DFT results

Within r2SCAN+U, the lithium chromium tin fluoride Li₂CrSnF₆ (P1) is found to have an avg. Bader charge (Li) of 0.92 e, an avg. Bader charge (Cr) of 1.56 e, an avg. Bader charge (Sn) of 1.61 e and an avg. Bader charge (F) of -0.84 e. As_Al in a-Al₅₀N₅₀ (mean over sites) was studied in HSE06 (remark: this method failed its lab check in oxides; a learned potential made the glass), where its effective U for charge state +1 equals -0.40 eV and its effective U for charge state 0 equals 2.09 eV. Within r²SCAN, Pd5InP (P4/mmm) is found to have a bulk modulus B of 171 GPa. Within r2SCAN+rVV10 shifted to the HSE06 gap, C6H7ClN2O3 (P21/c) is found to have a n (λ = 589 nm, E at 8° to a) of 1.58, a refractive index along the b axis at 589 nm of 1.88 and a n (λ = 589 nm, E nearly ⊥ ab) of 2.03. The (10-1) surface of Ca6As3P (P21/c) (ending in 2 Ca over Ca) was studied in r2SCAN+rVV10, where its calculated surface gap equals 1.31 eV. Bi2(SeO4)(TeO3)2 (C2/c) was studied in r²SCAN, where its α_e equals 4.66, its conduction-band polaron binding energy equals 200 meV and its averaged LO-phonon energy E_LO equals 40 meV. C₂₈H₂₄HgN₂O₂S₂ (P1̄) was studied in r2SCAN+rVV10, where its energy separation ΔE to the next valence band equals 0.08 eV. Within r2SCAN+rVV10, the InSb (110)/HgCdTe₂ (112) [zincblende (110)] interface, coincidence cell 3 (remark: not checked against measurements) is found to have a band offset VBM(InSb) − VBM(HgCdTe₂) of 0.28 eV and a band offset CBM(InSb) − CBM(HgCdTe₂) of 0.11 eV. Within r²SCAN, Fe3RuRh6 (P21/m) is found to have a ΔH_f of -0.07 eV/atom. Within r2SCAN+rVV10, the cesium indium antimonide CsInSb (C2/m) is found to have a principal component of the electric field gradient at the cesium site of -0.33 ×10²¹ V/m², an asymmetry parameter η of the Cs EFG tensor of 0.36, an absolute value of eQV_zz/h at the cesium nucleus of 0.028 MHz, a highest zero-field quadrupole resonance frequency of the Cs nuclei of 0.006 MHz, a principal component of the electric field gradient at the indium site of -3.91 ×10²¹ V/m² and an asymmetry parameter η of the In EFG tensor of 1. Within r²SCAN, the cobalt palladium sulfide CoPd₂S₄ (Imma) is found to have an elastic shear modulus of 34.2 GPa, an elastic modulus (E) of 93.8 GPa, a Poisson's ratio ν of 0.37, a crystal density of 5.67 g/cc, a bulk modulus under hydrostatic loading of 120 GPa and a universal anisotropy index A^U of 0.11. Within r²SCAN, Cd_Pd (site 1 of 4) in intermetallic CrPd₉Ag₂ (P4/mmm) (1 in 18) (remark: not the ground state; doubtful) is found to have a net magnetic moment of the simulation cell (spin only) of 5.757 Bohr magnetons. Within r²SCAN, the titanium aluminum nitride Ti₃AlN (Cmcm) is found to have an absorption cross section per particle volume (C_abs/V) for a small sphere immersed in water, 400 to 700 nm of 15 μm²/μm³ and an absorption cross section per particle volume (C_abs/V) for a small sphere immersed in water, 700 to 1350 nm of 5.3 μm²/μm³. Within r2SCAN+rVV10 shifted to the HSE06 gap, WNCl₃ (P1̄) is found to have a threshold energy for direct absorption of 1 per micrometer of 2.94 eV, a calculated blueshift of the absorption onset from the bandgap of 0.11 eV, a threshold energy for direct absorption of 10 per micrometer of 3.09 eV, a direct absorption coefficient at 589 nm of 0.00 per μm and an ideal solar conversion efficiency of a 0.5 micron thick PV cell without phonon-assisted absorption of 5.3 %. Within HSE06, IrSbS (Pca2₁) is found to have a calculated minimum vertical gap between the valence and conduction bands of 2.34 eV, a calculated band gap including spin-orbit coupling of 1.80 eV and a calculated direct band gap with SOC of 2.26 eV. the tin niobium telluride SnNb₂Te₄ (P2₁/c) was studied in r2SCAN+rVV10, where its stiffness coefficient c44 equals 12.0 GPa, its stiffness coefficient c55 equals 6.4 GPa, its stiffness coefficient c66 equals 55.1 GPa, its stiffness coefficient c15 equals -1.8 GPa, its stiffness coefficient c25 equals 2.5 GPa and its stiffness coefficient c35 equals 0.0 GPa. the scandium indium aluminum oxide ScInAl₂O₆ (Pna2₁) was studied in r²SCAN, where its net magnetization equals 0.00 Bohr magnetons per atom. Within r2SCAN+rVV10 with HSE06 band edges, I41md NbP(001) on Pa-3 SrN2O6(100) (remark: this method failed a lab check: a barrier's change between two metals on one substrate) is found to have a φ_Bn of 1.05 eV and a φ_Bp of 4.73 eV. Within r²SCAN, the calcium cobalt silicide CaCo₂Si₂ (I4/mmm) (-2.4% biaxial strain in the (001) plane) is found to have an a of 3.773 Å, a lattice parameter c of 10.09 Å, a crystal density of 4.953 g/cc, a mean nearest-neighbour (NN) spacing of 2.377 Å, a shortest bond length from Si to its first coordination sphere of 2.224 Å and a longest Si bond length in the first coordination shell of 2.224 Å. Experiment gives unstrained CaCo2Si2 (I4/mmm) a = 3.92, c = 9.92 Å. Within r2SCAN with HSE06 band edges, interstitial Hf in Hf3ZrO8 (I-42m) (in the growth that favours it most) (remark: further charges may be stable) is found to have a formation energy E_f of the defect with charge +4 for a Fermi level at the top of the valence band of -12.31 eV, a formation energy E_f of the defect with charge +3 for a Fermi level at the top of the valence band of -8.21 eV, a formation energy E_f of the defect with charge +2 for a Fermi level at the top of the valence band of -4.30 eV, a formation energy E_f of the defect with charge +1 for a Fermi level at the top of the valence band of 0.28 eV and a formation energy E_f of the defect with charge 0 for a Fermi level at the top of the valence band of 4.89 eV. Within r²SCAN, CaFe2B6 (Immm) is found to have a N_3d(E_F) of Ca in states/(eV·Ca atom) of 0.10, a N_3d(E_F) of Fe in states/(eV·Fe atom) of 0.43 and a N_2p(E_F) of B in states/(eV·B atom) of 0.088. Within r2SCAN+rVV10, Ag₂ZnSiTe₄ (I4̄) is found to have an elastic shear modulus of 17 GPa and an elastic modulus (E) of 45 GPa. Al_Pt (11-fold site) in platinum silicide Pt₂Si (P31m) (1 in 18) was studied in HSE12, where its density of states within about 0.4 eV of the Fermi energy equals 0.133 states/eV per atom. Within r2SCAN+U, SrLaMnFeO₆ (Cm) is found to have a density of states effective mass for electrons of 1.0 m₀, a conduction-band effective DOS at room temperature of 2.5e+19 cm⁻³, an E(next same-spin CB) − E(lowest CB) of 1.47 eV, an energy of the opposite-spin conduction band minimum above the CBM of 0.17 eV, a valence-band hole effective mass of 0.76 m₀ and a density of states effective mass of holes of 1.7 m₀. the potassium chromium titanium selenide K₂Cr₂TiSe₆ (C2/m) was studied in r2SCAN+rVV10, where its E_above_hull equals 0.0 meV per atom, its energy of cohesion equals 3.96 eV/atom and its crystal density equals 4.31 g/cc. C₁₉H₁₅NOS₂ (P2₁) was studied in r2SCAN+rVV10, where its ΔH_f equals -0.04 eV/atom. Within r2SCAN+U, V2O3 (P21/c) is found to have an electron band mass of 11.00 m₀. P-type conduction in zirconium aluminum carbide Zr₃Al₄C₆ (R3̄m) was studied in r2SCAN+SOC (remark: The undoped crystal's own electrons and holes change the coefficient by 10 μV/K or more up to 10²¹ per cm³ at 300 K, up to 10²¹ at 600 K and up to 10²¹ at 900 K, and the second set's often at heavier doping and lower temperature too. Those values hang on the overlap, and on giving electrons and holes the same relaxation time. r2SCAN can close a real gap. HSE06 gives these bands no gap), where its peak thermoelectric power factor per relaxation time at 600 K equals 0.62 ×10¹⁰ W/(m K² s) and its peak thermoelectric power factor per relaxation time at 900 K equals 0.67 ×10¹⁰ W/(m K² s). the strontium molybdenum oxide SrMoO₄ (P2₁/c) was studied in r2SCAN shifted to the HSE06 gap, where its refractive index along the b axis at 589 nm equals 1.93, its n (λ = 589 nm, E nearly ⊥ ab) equals 1.94 and its n (λ = 589 nm, E at 7° to a) equals 2.02. When SrMoO4 (I41/a) is measured, the refractive index is 1.921 (at 589 nm, in the basal plane). the francium thallium fluoride Fr₄TlF₅ (I4) was studied in r²SCAN, where its E_above_hull equals 13 meV per atom, its crystal density equals 7.14 g/cc and its ΔH_f (incl. SOC) equals -2.563 eV/atom. the hafnium tin carbide Hf₂SnC (R3̄m) was studied in r²SCAN, where its ω_p equals 5.32 eV, its rms band velocity at the Fermi level equals 6.54 ×10⁵ m/s, its resistivity–mean free path product (ρλ) equals 12.3 ×10⁻¹⁶ Ω m², its ω_p,min equals 3.20 eV, its largest principal plasma frequency equals 6.11 eV and its best-axis ρλ equals 9.49 ×10⁻¹⁶ Ω m². Within r²SCAN, the barium titanium tantalum sulfide Ba₂TiTaS₆ (R3̄m) is found to have a crystal density of 4.97 g/cc.